[r²SCAN] tetragonal AlInZrHf [P4mm]: ρ_ph(300 K) in the ab plane = 15.60 micro-ohm cm, phonon-limited resistivity along the c axis at 300 K = 63.91 micro-ohm cm, total EPC strength λ = 0.391, 300 K electron mean free path = 6.444 nm
[dielectric-dependent PBE0] amorphous Zn0.6Si0.4O1.4 on GaN (remark: a learned potential made the glass): calculated E_g,ins = 5.890 eV
[HSE06] hexagonal lanthanum(III) oxide [P-3m1], La vacancy defect adjacent to a Sr substitutional on La (remark: the host may rearrange around Sr_La–v_La(-2)): magnetic moment (q = -2) = 0 μB
[r2SCAN+rVV10 with HSE06 band edges] NaCl-type strontium selenide, N substitutional on Se: 300 K emission peak width (FWHM) for capture of a CBM electron by the 0 charge state = 0.44 eV
[r2SCAN+rVV10] Ir (111)/rhombohedral LaAlO3 (0001) stack, lattice match 3 (remark: this method failed a lab check: work of separation): W_sep = 0.997 J/m2
[r²SCAN] orthorhombic Cu3Tm2KSe5 [Cmcm]: shear modulus = 31.6 GPa, elastic modulus (E) = 78.9 GPa, Poisson's coefficient ν = 0.25, mass density = 6.57 g cm⁻³, K = 52.0 GPa, universal elastic anisotropy (A_U) = 0.25
[r2SCAN with HSE06 band edges] tetragonal lanthanum silver oxysulfide [P4/nmm], S-on-O antisite, in the growth that favours it most (remark: further charges may be stable; The perfect crystal gains by a distortion that a defect or a carrier set off in another calculation, so it is probably unstable at 0 K, and these numbers are for the undistorted form): ΔH_f (E_F = E_VBM + E_g/2) = 2.07 eV
[HSE06] hexagonal silicon dioxide [P6_322]: calculated lowest direct band-gap energy E_dir = 7.351 eV, median energy of optical excitations = 15.89 eV; vs expt.: SiO2 (P42/mnm): optical gap 8.75 eV (single crystal, 290 K, optical absorption threshold)
[r²SCAN] tetragonal Pd4Zr3Sb4 [I-42m] (remark: without LO-TO splitting): highest phonon wavenumber at q = 0 (without LO–TO splitting) = 219 cm^-1
[r²SCAN] ZrN in contact with 3C-SiC (001): interface energy = 0.86 J/m2
[r²SCAN] zinc blende beryllium telluride (remark: signs depend on the cell's orientation): piezoelectric tensor component e14 = -0.25 C m⁻²
[r²SCAN] tetragonal NbNaRb2OF5 [I4mm]: energy above hull (E_hull) = 5 meV/atom, crystal binding energy relative to isolated atoms = 4.71 eV atom⁻¹, mass density = 4.11 g cm⁻³